First-principles data

When CrInO$_{4}$ (chromium indium oxide) in P$\bar{3}$m1 is calculated with r2SCAN meta-GGA, the conduction-band effective mass is 3.11 m₀.
We ran r2SCAN+U+rVV10 on BaCrSn2F8 in P-1 and found that its conduction-band effective mass is 0.86 m₀.
When Al$_{4}$NAs$_{2}$P in I$\bar{4}$ is calculated with vdW-DF3-opt2, the conduction-band effective mass is 0.20 m₀.
We ran r2SCAN+rVV10 on BaGdCuTeSe$_{2}$ in Cmcm and found that its conduction-band effective mass is 0.66 m₀.
When Li2CaGeSe4 in I-42m is calculated with mBEEF (remark: doubtful: it relaxed to a cell whose proportions differ from the given one's by over 8%), the conduction-band effective mass is 0.42 m₀.
When zincite (ZnO) (+0.75% shear strain between [11-20] and [1-100]) is calculated with TASK, the conduction-band effective mass is 0.25 m₀. In the lab, unstrained ZnO (P63mc) shows an electron mass of 0.24 mₑ.
When AgZn$_{2}$WO$_{6}$ (silver zinc tungsten oxide) in C2/m is calculated with r2SCAN meta-GGA, the conduction-band effective mass is 5.00 m₀.
When Fr$_{2}$DyAgF$_{6}$ (francium dysprosium silver fluoride) in Fm$\bar{3}$m is calculated with r2SCAN meta-GGA, the conduction-band effective mass is 0.46 m₀.
When a two-dimensional (2D) nanosheet of ZrS$_{2}$ (zirconium sulfide) in R$\bar{3}$m (1 layer) is calculated with HSE06+D3, the conduction-band effective mass is 0.49 m₀.
When CsK$_{2}$LiCl$_{4}$ (cesium potassium lithium chloride) in Cmmm is calculated with r2SCAN meta-GGA, the conduction-band effective mass is 0.47 m₀.
We ran r2SCAN+rVV10 on AsSBr in P2$_{1}$/c and found that its conduction-band effective mass is 0.87 m₀.
When Sr$_{2}$PbCl$_{6}$ (strontium lead chloride) in P4$_{2}$/mnm is calculated with r2SCAN+rVV10, the conduction-band effective mass is 5.30 m₀.
When ordered Sr$_{0.25}$Ca$_{0.75}$Po in Pm$\bar{3}$m is calculated with TASK, the conduction-band effective mass is 0.38 m₀.
We ran r2SCAN+rVV10 on LiBaYTe3 in Cmcm and found that its conduction-band effective mass is 0.45 m₀.
We ran r2SCAN meta-GGA on BeAlH$_{5}$ (beryllium aluminum hydride) in C2/c and found that its conduction-band effective mass is 0.51 m₀.
When RbBeCl$_{3}$ (rubidium beryllium chloride) in C2/m is calculated with r2SCAN+rVV10, the conduction-band effective mass is 0.42 m₀.
When Cs$_{2}$NaTlCl$_{4}$ (cesium sodium thallium chloride) in P2/m is calculated with r2SCAN+rVV10, the conduction-band effective mass is 0.72 m₀.
When ordered Si$_{0.5}$Sn$_{0.5}$ in I$\bar{4}$ (+0.8% biaxial strain in the (001) plane) is calculated with BEEF-vdW, the conduction-band effective mass is 0.02 m₀.
When CsMnTiOF$_{5}$ in Imma is calculated with r2SCAN+U, the conduction-band effective mass is 1.90 m₀.
We ran r2SCAN+rVV10 on Na$_{3}$NpSb$_{2}$Se$_{6}$ in C2/m and found that its conduction-band effective mass is 0.70 m₀.
When CrMn$_{2}$Br$_{6}$ (chromium manganese bromide) in C2/m is calculated with r2SCAN+rVV10 (remark: doubtful), the conduction-band effective mass is 1.96 m₀.
We ran r2SCAN meta-GGA on Sr4TaSbN2O6 in Amm2 (remark: doubtful) and found that its conduction-band effective mass is 0.60 m₀.
We ran r2SCAN+rVV10 on PbS$_{2}$ (lead sulfide) in Pnnm and found that its conduction-band effective mass is 0.61 m₀.
When Cs$_{2}$ScAgH$_{6}$ (cesium scandium silver hydride) in Fm$\bar{3}$m is calculated with HSE06 hybrid DFT, the conduction-band effective mass is 0.87 m₀.